Q: What does r2SCAN give for tetragonal SnRh9Ti2 in P4/mmm?
A: The electronic density of states at the Fermi level N(E_F) is 0.78 per eV per atom.

Task: estimate the r2SCAN result for hexagonal V2Nb3N6 in P6_3/mcm.
Answer: density 6.82 g/cm^3, formation energy ΔE_cp relative to the most competing phases 76 meV atom⁻¹, atomisation energy per atom 6.41 eV atom⁻¹ and DOS(E_F) 0.28 per eV per atom

Q: What does r2SCAN give for rhombohedral GaPb2NaO6 in R3?
A: The shortest Ga–O distance is 1.98 Å, the shortest Pb–O distance is 2.11 Å and the shortest Na–O distance is 2.23 Å.

Q: What does r2SCAN give for orthorhombic Al4Au3La2Si2 in Cmmm?
A: The bare intraband plasma frequency ħω_p is 4.23 eV, the unscreened plasma energy (minimum over polarisation directions) is 2.96 eV, the lowest plasmon frequency is 14.42 eV, the plasmonic figure of merit −ε′/ε″ at 633 nm is 0.01, the solar absorptance of an opaque sample is 43 % and the daylight transmittance of a 10 nm film is 32 %.

Q: What does r2SCAN give for ReMn2GeC in Cmcm?
A: The E_f is -0.01 eV atom⁻¹.

Q: What does r2SCAN give for Chevrel-phase Mo3Se4?
A: The bare intraband plasma frequency ħω_p is 0.96 eV, the unscreened plasma energy (minimum over polarisation directions) is 0.67 eV, the lowest plasmon frequency is 22.34 eV, the solar absorptance of an opaque sample is 63 %, the daylight transmittance of a 10 nm film is 35 % and the spectral width of the indefinite-permittivity range is 0.00 eV.

Task: estimate the r2SCAN result for La6AuGa in I4/mmm.
Answer: Re(ε) at 633 nm -13 and imaginary dielectric function ε_2(633 nm) 25

Task: estimate the r2SCAN result for monoclinic MnCuO2 in C2/m.
Answer: bulk elastic modulus 129 GPa
Experimentally, it has a bulk modulus of 116 GPa (monoclinic distorted delafossite, powder, synchrotron XRD in diamond anvil cell).